Calculated properties

When Ba8Ca7La8Bi8SnO48 (space group C2/m, #12) is calculated with r2SCANh, the volume is 15.3 Å3/atom.

When CrCoPt2 (space group P4/mmm, #123) is calculated with r2SCAN, the Cr RMS displacement per axis at 298 K is 0.067 angstrom, the Co RMS displacement per axis at 298 K is 0.068 angstrom and the Pt RMS displacement per axis at 298 K is 0.061 angstrom.

When electrons in CsNa3P4O12·4H2O (space group Imm2) is calculated with r2SCAN + spin-orbit coupling, the maximum PF/τ at 300 K is 3.1 ×10¹⁰ W/(m K² s), the maximum PF/τ at 600 K is 8.5 ×10¹⁰ W/(m K² s) and the maximum PF/τ at 900 K is 15 ×10¹⁰ W/(m K² s).

We ran r2SCAN+rVV10 on C7H8O9PbS (space group P-1, #2) and found that its ratio of bulk modulus to shear modulus is 2.69, its longitudinal sound velocity is 3.70 km s⁻¹, its transverse speed of sound is 1.84 km s⁻¹, its vm is 2.07 km s⁻¹, its Debye temperature TD is 288 K and its minimum lattice thermal conductivity is 0.90 W/mK.

We ran HSE06 on K2NaGaI4 (space group P2/m, #10) and found that its calculated lowest direct band-gap energy E_dir is 3.916 eV.

We ran r2SCAN on Pd2O2F3 (space group C2/c) and found that its average Bader volume of Pd is 11.4 Å3, its average Bader volume of O is 10.7 Å3 and its average Bader volume of F is 11.8 Å3.

When the (001) facet of Zn2SnSiAs4 (space group I-4, #82) (a half-occupied layer of ZnSn termination above 2 As, from the bulk band edges) is calculated with HSE06, the surface ionization potential (IP) is 4.66 eV.

We ran r2SCAN+rVV10 on CuVO(SeO3)2 (space group P2_1/c, #14) and found that its G is 25.8 GPa, its Young modulus is 64.0 GPa, its ν is 0.24, its crystallographic density Dx is 4.45 g/cm^3, its incompressibility K is 35.2 GPa and its universal anisotropic index is 2.9.

We ran r2SCAN + spin-orbit coupling on CaCd2P2 (space group P-3m1, #164) and found that its equilibrium electron-hole pair density of the undoped crystal at 900 K is 1.4e+16 cm⁻³.

We ran r2SCAN on Cr3CAs (space group Cmcm, #63) and found that its net spin moment is 0.60 μB per atom.

When CO2 (alpha-CO2 (cubic), Pa-3) is measured, the highest zone-centre phonon is 2344 cm⁻¹ (film, 65 K, infrared transmission spectroscopy). When CO2 (space group P4_2/mnm, #136) (2 GPa) is calculated with LDA (remark: without LO-TO splitting), the highest Γ-point phonon frequency is 2393 cm-1.

We ran MACE-MPA-0 (machine-learned potential) on AuBiOSe (space group Cmme, #67) and found that its ΔEf is -0.67 eV/atom.